First-principles data

formula & space group & case & method & remark & magnetic moment [μB/atom] & experiment \\
\hline
Mn3ScSi & No. 62 & - & r2SCAN & - & 0.0 & - \\
CoSr2N2 & No. 139 & - & r2SCAN & - & 0.0 & - \\
ErCl3 & C2/m & - & r2SCAN & 4f moments left out & 0.0 & - \\
HfTa2Fe9 & R-3m & - & r2SCAN & - & 1.5 & - \\
MgBeO2 & P3m1 & - & r²SCAN+U & - & 0.0 & - \\
FeLiGe2O6 & No. 15 & - & r²SCAN+U & - & 0.0 & - \\
ZnHgTe2 & No. 122 & - & HSE06+D3 & - & 0.0 & - \\
RuGaSr4O8 & No. 65 & - & r2SCAN & - & 0.0 & - \\
scheelite VSmO4 (001) & - & 11.3 Å film & PBEsol & - & 0.8 & - \\
AgSmTe2 & No. 113 & - & r²SCAN+rVV10 & 4f moments left out & 0.0 & - \\
AmO2 & No. 225 & - & r2SCAN & - & 1.7 & - \\
Zr5In7Ga5Sn3 & F222 & - & LDA & - & 0.0 & - \\
Hf2V4Zn3C3 & C2/c & - & r2SCAN & - & 0.1 & - \\
Mn2NaCsBr6 & No. 15 & - & r²SCAN+U+rVV10 & - & 0.0 & - \\
MnGe & No. 191 & - & r²SCAN+rVV10 & - & 1.1 & MnGe (cubic B20 (FeSi type), P213): saturation moment per atom 1 μB (ceramic, high-field magnetisation) \\
EuHBr & No. 129 & - & r2SCAN & - & 2.3 & - \\
ZnAuZr & No. 194 & - & r2SCAN & - & 0.0 & - \\
AuCuTi2 & No. 123 & - & r2SCAN & - & 0.0 & - \\
YHfOF5 & Pmc21 & - & r2SCAN & - & 0.0 & - \\
PuBa3O6 & No. 14 & - & r²SCAN+U & - & 0.0 & - \\
K2TlBi3 & P-3m1 & - & r²SCAN+rVV10 & - & 0.0 & - \\
AuBiO2 & No. 11 & - & HSE06 & - & 0.0 & - \\
Ga2MgBa & No. 141 & - & r²SCAN+rVV10 & - & 0.0 & - \\
MgLa2FeSe6 & R-3 & - & BEEF-vdW & - & 0.1 & - \\
Np2RhCs2Se6 & No. 2 & - & r²SCAN+rVV10 & - & 0.6 & - \\
CrNb3Se10 & Cm & - & r²SCAN+rVV10 & the magnetic order is undecided & 0.2 & - \\
Fe2MgRbCl8 & No. 12 & - & r²SCAN+U+rVV10 & - & 0.8 & - \\
ZrFe6Ga6 & Immm & - & r2SCAN & - & 1.1 & - \\
Al3Zn5Cu2Ni8Ta2 & No. 123 & - & r2SCAN & the magnetic order is undecided & 0.0 & - \\
VLi3Se4 & No. 215 & - & r²SCAN+rVV10 & - & 0.0 & - \\
GaFeMgO4 & No. 74 & - & HSE06 & - & 0.7 & - \\
Fe3Ni & P2/m & +1% uniaxial strain along [100] & PBEsol & - & 2.1 & - \\